O₆PbTeTi [P-31c]; r²SCANh; computed band gap: 2.55 eV
C₁₆H₁₁NO [P-1]; HSE06; computed band gap: 2.87 eV
Os₂SiTi [Fm-3m]; HISS (remark: doubtful); computed band gap: 1.04 eV
FeO₁₂P₃Sr₂ [C2/c]; r²SCAN+U; computed band gap: 0.96 eV
BaCl₁₀Pb₄ [R-3m]; HSE06; computed band gap: 4.60 eV
O₄TaTi [I4₁md]; r²SCAN+rVV10 (remark: doubtful: the gap is so narrow that the bands may be crossed or inverted); computed band gap: 0.02 eV
Am₂Mn₂O₇Ra [I4/mmm]; HSE06; computed band gap: 0.00 eV
epsilon-InSe; r²SCANh; computed band gap: 1.29 eV [experiment: band gap 1.31 eV (4 K, near-band-edge photoluminescence peak)]
BaH₆Li₂Sr [Fm-3m]; G0W0 with spin-orbit coupling; computed band gap: 4.10 eV
KAgSe [Cmcm]; PBEsol; computed band gap: 1.66 eV
Sr(OH)Cl [P63mc]; r²SCAN; computed band gap: 5.71 eV
Ge₂HgMgP₄ [I-4]; HSEsol; computed band gap: 1.73 eV
Sr2SnCl8 [C2/m]; HSE06; computed band gap: 3.40 eV
Sr2ZnTaO6 [P21/c]; HSE06; computed band gap: 0.00 eV
rutile O₂Ti; BEEF-vdW; computed band gap: 1.87 eV [experiment: band gap 3.0 eV (rutile)]
Hf3Nb5Ru4 [I4/mmm], +2% uniaxial strain along [001]; HSE06; computed band gap: 0.00 eV
As₂Mn₂O₇ [P2₁/c]; HSE06; computed band gap: 2.96 eV
Ga₃In₄N₇ [P3₁]; HSE06; computed band gap: 1.32 eV
InLaN₈Sc₆ [C2/m]; AM05; computed band gap: 0.00 eV
C18H12N2NiO4 [C2/m]; HSE06; computed band gap: 3.35 eV
RbNaFeBr4 [P21]; r²SCAN+U+rVV10; computed band gap: 2.91 eV
F₃₂OPb₈Y₆ [R-3]; HSE06; computed band gap: 5.62 eV
CaO₄SrTi [Pbcm]; HSE06; computed band gap: 3.65 eV
WRu3Al2 [P4/mmm], -2% biaxial strain in the (100) plane; HSE06; computed band gap: 0.00 eV